First-principles data

[r2SCAN] Th3Ni2B2C3 in #139: n(C 2p) per atom summed over filled states = 3.1, occupied C 2p band center relative to the Fermi level = -2.48 eV
[HSE06] Y4MgS7 in #12: calculated direct band gap = 2.18 eV, calculated E_gap with SO coupling = 1.77 eV
[r2SCAN] Fe2CoNiN in P4/mmm: bare Drude plasma energy = 3.76 eV, energy of the lowest plasmon mode = 12.56 eV, plasmonic quality factor −ε1/ε2 at 633 nm = 0.00, solar absorptance of an opaque sample = 47 %, daylight transmittance of a 10 nm film = 30 %, hyperbolic spectral bandwidth Δ(ħω) = 0.00 eV
[r2SCAN] InPO4·2H2O in P21/c, at 300 K: CV per unit volume = 2.18 MJ/(m³ K)
[PET-MAD-S 1.6+D3(BJ) (machine-learned potential)] AuGeAs in #160: elastic stiffness constant C44 = 12.25 GPa, ν (Hill average) = 0.306, longitudinal sound velocity vl (polycrystalline) = 3.546 km s⁻¹, polycrystalline shear wave velocity = 1.874 km s⁻¹, θD from elastic constants = 216.3 K
[r2SCAN+U] LiCrGe2O6 in #15: volume = 11.2 Å³ per atom; vs lab value: LiCrGe2O6 (P21/c): volume = 10.79 Å³/atom (295 K, diffraction)
[r2SCAN+rVV10 with HSE06 band edges] Ag2CdSnSe3S in #8, V_Se center, 2a (0.63, 0, 0.23) (remark: further charges may be stable): transition level (+2/0) above Ev = 0.11 eV, transition level (+2/0) below Ec = 0.71 eV
[r2SCAN+rVV10] KNaTiBr6 in P312: electron effective mass m* = 8.40 m₀
[r2SCAN+rVV10] NaLi2CeBi2 in #164: volume = 25.2 Å³ per atom
[r2SCAN] Mg6Ag5Au in #65: elastic constant C44 = 54.6 GPa, elastic constant C55 = 54.0 GPa, elastic constant C66 = 12.4 GPa
[r2SCAN] ScMg2Zn in #63: Sc–Zn nearest-neighbor distance = 2.89 angstrom, Mg–Mg nearest-neighbor distance = 2.93 angstrom
[r2SCAN] Co3GaAl2 in #123: unscreened plasma frequency = 3.77 eV, Fermi-surface rms average of vF = 5.58 ×10⁵ m/s, interconnect figure of merit ρλ = 21.7 ×10⁻¹⁶ Ω m², smallest intraband plasma frequency = 3.39 eV, largest intraband plasma frequency = 3.94 eV, ρ0λ along the best axis = 19.9 ×10⁻¹⁶ Ω m²
[r2SCAN] V6W5Mo in #71: elastic constant C44 = 43.9 GPa, elastic constant C55 = 100 GPa, elastic constant C66 = 43.5 GPa
[WC] cubic PuAl3: calculated band-gap energy = 0.00 eV
[a learned potential] amorphous (SiO2)0.758(Al2O3)0.242: density ρ = 2.386 g/cm³, number density = 71.288 atoms/nm³, ⟨CN_cation⟩ = 4.083
[r2SCAN with HSE06 band edges] YCuOSe in #129, Nd_Y center, under the most favorable growth conditions for the defect: defect formation energy E^f for a mid-gap Fermi level = -0.01 eV
[r2SCAN] Cu2AuSi in Pmmm: CIELAB lightness = 87, colour parameter a* = 0.00, b* = 7, C* value in CIELAB color space = 7
[r2SCAN] Y6AgZn5 in #65: imaginary part of the interband dielectric function at 3 eV = 12, imaginary part of the interband dielectric function at 5 eV = 4.1
[r2SCAN+rVV10] NaLuCl4 in #60, at 300 kelvin: median mean free path Λ of thermal energy carriers = 13 nm, median speed of heat-carrying phonons = 1.4 km s⁻¹, median phonon lifetime (heat-carrying modes) = 10 ps
[LDA] orthorhombic KCNS, uniaxial strain ∥ [100]: +3%: volume = 18.7 Å³ per atom; vs lab value: unstrained KCNS (Pbcm): volume = 20.93 Å³/atom (diffraction)
[r2SCAN] BaZn2GaSn in #107: maximum ρλ over the transport axes = 21.2 ×10⁻¹⁶ Ω m²
[r2SCAN with HSE06 band edges] scheelite-type rubidium periodate, F_O center: zero-phonon line (ZPL) for hole capture at q = 0 = 2.53 eV, classical hole capture barrier from the configuration coordinate diagram (initial charge 0) = 0.12 eV
[r2SCAN+rVV10 with HSE06 band edges] hexagonal Zr(0001) deposited on monoclinic GeS2(001) (remark: this method failed a lab check: a barrier's change between two metals on one substrate): n-type Schottky barrier height = 1.15 eV, p-type Schottky barrier height = 2.31 eV
[r2SCAN] BeZnSi2P4 in I-4: enthalpy of formation = -0.42 eV atom⁻¹